Computed values

Task: estimate the r2SCAN result for V5NiIr4 in P4/mmm.
Answer: K 248 GPa

Task: estimate the HSE06+D3 result for PbPo in Fm-3m.
Answer: atomic volume 34.4 A^3/atom
Experiment gives PbPo (Fm-3m) a volume of 35.77 Å³/atom (diffraction).

Q: What does PBEsol give for MgIn2Se2Te2 in C2 (remark: doubtful)?
A: The average high-frequency dielectric constant is 8.250 and the directionally averaged long-wavelength refractive index is 2.872.

Task: estimate the r2SCAN result for a substitutional La impurity at the Hf site paired with a substitutional Y impurity at the Hf site in HfO2 in Pca21, No. 29 (remark: the host may rearrange around La_Hf–Y_Hf(+1)).
Answer: ε(1+/0) − Ev -0.05 eV

Task: estimate the r2SCAN result for Rb6Au2I3Br in C2/m, No. 12.
Answer: constant-volume temperature coefficient of the bandgap at room temperature -1.31 meV/K, explicit (electron-phonon) part of the zero-point shift of Eg -193 meV and constant-volume vibrational band-gap renormalisation at room temperature -516 meV

Task: estimate the rVV10 result for LaGaO2S in P4mm, No. 99.
Answer: stiffness matrix element C33 128.4 GPa, stiffness matrix element C44 34.03 GPa, polycrystalline Poisson's ratio ν (Hill average) 0.297, vL (polycrystal) 5.380 km s⁻¹, shear sound speed (polycrystalline) 2.890 km s⁻¹ and elastic-constant Debye temperature TD 370.2 K

Task: estimate the r2SCAN result for NaInSnF6 in P312, No. 149.
Answer: atomic volume 18.0 A^3/atom

Q: What does r2SCAN+U+rVV10 give for CsMn2PdBr8 in P-1, No. 2?
A: The formation enthalpy is -1.04 eV/atom.

Task: estimate the HSE06 result for a substitutional N impurity at the S site in CuPt2S4 in P2/m, No. 10 (site 4o at 0.28 0.27 0.23).
Answer: ε(0/1−) − Ev 0.19 eV and Ec − ε(0/1−) 0.71 eV

Q: What does r2SCAN give for Ag5AuGa2 in Immm, No. 71?
A: The mean imaginary part of the interband dielectric function from 800 to 2500 nm is 32.

Task: estimate the r2SCAN result for TlNiUS3 in Cmcm, No. 63.
Answer: magnetic moment per atom 0.17 μB per atom

Q: What does rVV10 give for 1T-SiTe2 in P-3m1, No. 164?
A: The atomic volume is 28.7 A^3/atom.

Q: What does HSE06 with spin–orbit coupling give for AlN/In0.125Al0.75Ga0.125N on In0.0625Al0.9375N(0001) (remark: this method failed a lab check: barrier for holes)?
A: The Ev(AlN) - Ev(In0.125Al0.75Ga0.125N) is -0.352 eV.

Task: estimate the PBEsol result for LaYOs2Ge2Si4 in Amm2, No. 38.
Answer: softest optical mode frequency at q = 0 (negative if unstable) 91.40 1/cm

Task: estimate the r2SCAN result for YB6 in Pm-3m, No. 221.
Answer: mean density of states in a window of roughly ±0.2 eV centred on EF 0.120 states/eV per atom

Task: estimate the PBEsol result for WRhCu4 in F-43m, No. 216.
Answer: atomic volume 12.1 A^3/atom

Q: What does r2SCAN give for HfNb2Al in P4/mmm?
A: The formation enthalpy is -0.20 eV/atom.

Q: What does r2SCAN+rVV10 give for Sr6Bi2AsSe in P21/c?
A: The formation enthalpy is -1.32 eV/atom.

Task: estimate the r2SCAN result for Ta2VMo in Fm-3m, No. 225.
Answer: dip position in the reflection spectrum 500 nm and dip reflectivity R_dip 48 %

Task: estimate the r2SCAN+U+rVV10 result for Cs2NaVCl6 in Fm-3m, No. 225.
Answer: calculated direct gap Eg^dir 1.62 eV
When it is measured, the band gap is 2.64 eV (optical absorption).

Q: What does r2SCAN give for RhPd14Pt in Amm2, No. 38?
A: The magnetic moment per atom is 0.50 μB per atom.

Q: What does PET-OMAD-S (machine-learned potential) give for ZrSe in P4/nmm, No. 129?
A: The maximum zone-centre vibrational frequency of the computational cell is 225.7 1/cm.

Q: What does r2SCAN+rVV10 give for CeAgBr4 in P2/m, No. 10?
A: The cerium site moment is 0.99 Bohr magnetons.

Q: What does r2SCAN give for ZrSi2-type HfGe2 (face: (0 1 0))?
A: The E_surf of the energetically most favourable (010) termination is 1.09 J/m² and the Φ_(010) (most stable termination) is 5.16 eV.

Task: estimate the r2SCAN result for the (2 0 -1) surface plane of Ba2Nb6O15(TeO3)2 in C2/m, No. 12 (outermost layer half a layer of O, subsurface 3 O, from the bulk band edges).
Answer: conduction band minimum below the vacuum level 4.50 eV

Q: What does PBEsol+DMFT give for W2V2S2Te5Se in Cm, No. 8?
A: The calculated E_gap is 0.00 eV.

Q: What does r2SCAN give for Li4TlInBi2 in P4/mmm, No. 123?
A: The nearest-neighbour Li–Bi distance is 3.07 Å, the nearest-neighbour Li–In distance is 3.07 Å and the nearest-neighbour Li–Tl distance is 3.09 Å.

Q: What does r2SCAN give for TlLu(CO3)2 in C2/c, No. 15?
A: The K is 39.7 GPa.

Q: What does r2SCAN give for the aluminum 2p core state in Ga3AlP4 in P-43m, No. 215 (reference: aluminium, in space group 225)?
A: The binding energy relative to the valence band maximum is 72.54 eV, the core-level ΔEb is -0.16 eV, the core-level shift in the initial-state approximation is -0.93 eV and the screening contribution to the core-level shift is 0.76 eV.

Q: What does r2SCAN give for La3ScGe3 in Pnma, No. 62?
A: The formation enthalpy is -0.87 eV/atom.

Q: What does r2SCAN give for YPt4Ga6 in P-6m2, No. 187?
A: The unscreened plasma frequency is 5.00 eV, the vF,rms is 6.76 ×10⁵ m/s, the figure of merit ρ0λ is 14.5 ×10⁻¹⁶ Ω m², the ħω_p,min is 4.44 eV, the maximum Drude plasma frequency is 5.96 eV and the resistivity–mean free path product along the best axis is 10.8 ×10⁻¹⁶ Ω m².

Q: What does r2SCAN+rVV10 with HSE06 band edges give for Fd-3m ZnGa2O4(100) on C2/m Ga2O3(100)?
A: The Ev(ZnGa2O4) - Ev(Ga2O3) is -1.67 eV and the Ec(ZnGa2O4) - Ec(Ga2O3) is -1.41 eV.